Computed values

r²SCAN gives low-temperature germanium disulfide (Fdd2, No. 43) a heat of formation of -0.39 eV per atom. Experiment gives GeS2 (phase not stated) a formation enthalpy of -125.4 kJ/mol, or -0.4332 eV/atom (298 K).
r2SCAN+U gives ZnVO(PO4) (C2/c, No. 15) a distance to the convex hull of 24 meV atom⁻¹ and a theoretical density of 4.11 g/cm³.
r²SCAN predicts that FePd2Au (P4/mmm) has a shear modulus of 46.4 GPa, a modulus of elasticity in tension of 128 GPa, a Poisson ratio of 0.37, a theoretical density of 12.8 g/cm³, a modulus of hydrostatic compression of 169 GPa and an A^U of 1.7.
r²SCAN gives La3CuGeS7 (P63) a powder d_eff of 5.26 pm/V, a largest second-harmonic generation d coefficient for all-parallel polarisations of 5.91 pm/V and a Miller's delta of 0.028 pm/V.
r²SCAN predicts that TiRu2O6 (P21/c, No. 14) has an atomic volume of 10.4 Å^3/atom.
r2SCAN+rVV10 predicts that KZnAs (P63/mmc) has an atomic volume of 25.7 Å^3/atom. As measured, it has a volume of 26.43 Å³/atom (diffraction).
r2SCAN+rVV10 predicts that C14H10O4Sn (P-1, No. 2) has a conduction-band effective mass at 5° from [110] of 3.0 m_0, a conduction-band effective mass at 5° from [1−10] of 5.0 m_0 and an effective electron mass along c* of 39 m_0.
HSE06 gives a scandium-on-magnesium antisite in spinel magnesium scandium selenide an E(+/0) - E_VBM of 2.00 eV and an E_CBM - E(+/0) of 0.03 eV.
MACE-MPA-0+D3(BJ) (machine-learned potential) predicts that LaScH2ClI3 (P3m1, No. 156) has an atomic volume of 24.2 Å^3/atom.
HSE06 gives a random substitutional alloy of GaSe0.25Te0.75 (P63/mmc, No. 194) a calculated band gap with SOC of 1.07 eV, a calculated smallest direct gap of 1.50 eV and a calculated E_g bowing factor of 0.04 eV.
HISS+SOC predicts that a thin film exposing the (111) face of ordered Mg2Si0.25Sn0.75 (approximately 12 Å thick, with Hg on the outermost Mg sites) (remark: doubtful: the gap is so narrow that the bands may be crossed or inverted) has a calculated minimum direct band gap of 0.067 eV.
r²SCAN predicts that ordered Hf0.5Ti0.5O2 (I-4m2, No. 119) has a maximum clamped-ion Pockels coefficient of 1.83 pm/V.